Formula & Symmetry & System & Method & Remark & Result & measured \\
\hline
BaZnPF & P4/nmm & substitutional carbon on the phosphorus site, in the growth environment that most promotes this defect & r2SCAN with HSE06 band edges & further charges may be stable & formation energy with Fermi level in mid gap 2.89 eV & - \\
HfZrS₂Se₂ & C2/m & - & rVV10 & without LO-TO splitting & highest zone-center phonon frequency 296 cm⁻¹ & - \\
CaIr₃Ge₇ & R3̄c & - & r²SCAN & - & states at the Fermi level per eV per atom of its element (Ca 3d) 0.17; states at the Fermi level per eV per atom of its element (Ir 5d) 0.22; states at the Fermi level per eV per atom of its element (Ge 4s) 0.036; states at the Fermi level per eV per atom of its element (Ge 4p) 0.22 & - \\
titanium(IV) selenide (TiSe₂) & Fd3̄m & - & GGA-PBEsol & - & volume 21.1 Å³ per atom & TiSe2 (P-3m1): volume = 21.80 Å³/atom (diffraction) \\